Simulation summary

Task: estimate the LDA result for YInGaAlN4 [Pm].
Answer: heat of formation -1.1 eV per atom

Task: estimate the r2SCAN result for YMn₂Pd₉ [P4/mmm].
Answer: heat of formation -0.5 eV per atom

Q: What does r2SCAN+rVV10 give for Tl₂V₂O₇ [Fd-3m]?
A: The heat of formation is -1.9 eV per atom.

Task: estimate the PBEsol result for La₂Ag₂SbP [P-6m2].
Answer: heat of formation -0.8 eV per atom

Q: What does r2SCAN+rVV10 give for RbLiRhCl₆ [C2]?
A: The heat of formation is -1.4 eV per atom.

Q: What does r2SCAN give for ZrTi5Sn2 [I4/mmm]?
A: The heat of formation is -0.3 eV per atom.

Measurements on IrSi (Pnma) find a formation enthalpy of -127.6 kJ/mol, or -0.6612 eV/atom (powder, high-temperature mixing calorimetry).
Q: What does MS2 give for MnP-type IrSi?
A: The heat of formation is -0.5 eV per atom.

Task: estimate the WC result for NbNi2 [I4/mmm].
Answer: heat of formation -0.3 eV per atom

Task: estimate the r2SCAN+rVV10 result for Ag4Sn [R-3m].
Answer: heat of formation 0.0 eV per atom

Q: What does r2SCAN give for SiP₂O₇ [P2₁]?
A: The heat of formation is -2.5 eV per atom.

Q: What does PET-OMAD-S (machine-learned potential) give for K₄PdPtS₄ [Cm]?
A: The heat of formation is -0.9 eV per atom.

Q: What does r2SCAN give for YbAu₃Ga₇ [R-3c]?
A: The heat of formation is -0.4 eV per atom.

Q: What does r2SCAN give for SrY5In6 [Immm]?
A: The heat of formation is -0.6 eV per atom.

Task: estimate the r2SCAN result for Mn₂CuB₂ [Cmmm].
Answer: heat of formation -0.3 eV per atom

Q: What does PET-MAD-S 1.6 (machine-learned potential) give for Zr2InAl [P4/mmm]?
A: The heat of formation is -0.5 eV per atom.

Q: What does MS-B86bl give for SrZn2Ge2 [P4/nmm] (remark: doubtful: it includes the strain energy of another functional's geometry)?
A: The heat of formation is -0.4 eV per atom.